Computed values

1. rhombohedral CsErS2 (R-3m, #166): PBEsol volume 28 Å³ per atom
2. orthorhombic SrHfO3 (Pnma, #62): r2SCAN volume 14 Å³ per atom
3. monoclinic Fe2Ni3Al (C2/m, #12): r2SCAN volume 11 Å³ per atom
4. tetragonal MoCo4Al5 (P4/mmm, #123), +2.4% biaxial strain in the (001) plane: HSE03 volume 12 Å³ per atom
5. orthorhombic Ag2HgGeSe2Te2 (Fmm2, #42): PBEsol volume 29 Å³ per atom
6. monoclinic Y8OsSi7O28 (Cm, #8): revTPSS volume 13 Å³ per atom
7. orthorhombic NbCoNi (Cmcm, #63): LDA volume 12 Å³ per atom
8. monoclinic C12Cl8N4Se2 (C2/m, #12): rVV10 volume 17 Å³ per atom
9. tetragonal Cu5In4 (I4/mmm, #139): r2SCAN volume 17 Å³ per atom
10. Rb2Cu2TeSe (Amm2): r2SCAN volume 36 Å³ per atom
11. tetragonal Hf4NbN5 (I4/m, #87): r2SCAN volume 11 Å³ per atom
12. monoclinic Sn3Pb3S2Te4 (Pm, #6): MACE-MPA-0 (machine-learned potential) volume 32 Å³ per atom
13. tetragonal AuNi2VS4 (P-42m, #111): PET-OMat-S (machine-learned potential) volume 20 Å³ per atom
14. rhombohedral La3Pt8Ge (R3m, #160): r2SCAN volume 20 Å³ per atom
15. hexagonal MgTi5 (P-6m2, #187), at 5 GPa: EAM (force field) volume 18 Å³ per atom
16. monoclinic Y3AlSe2 (C2/m, #12): PBEsol volume 24 Å³ per atom
17. Ga2GeO5 (P21/c), no spin: r2SCAN volume 11 Å³ per atom
18. monoclinic Co5Pt2 (C2/m, #12): r2SCAN volume 12 Å³ per atom
19. tetragonal Ca2LaMgN (P4/mmm, #123): r²SCAN+rVV10 volume 26 Å³ per atom
20. M-Nb2O5, +2% uniaxial strain along [110]: HSE06 volume 14 Å³ per atom; vs expt.: unstrained Nb2O5 (I4/mmm): volume = 14.29 Å³/atom (diffraction)
21. tetragonal CoPd3 (I4/mmm, #139): r2SCAN volume 14 Å³ per atom
22. tetragonal ordered Mg0.5Hg0.5Se (I-42d, #122), -1% uniaxial strain along [001]: TM volume 27 Å³ per atom
23. monoclinic K2YSbTe4 (P2/m, #10): r²SCAN+rVV10 volume 35 Å³ per atom
24. CsFeScSe3 (Cmcm): r²SCAN+rVV10 volume 27 Å³ per atom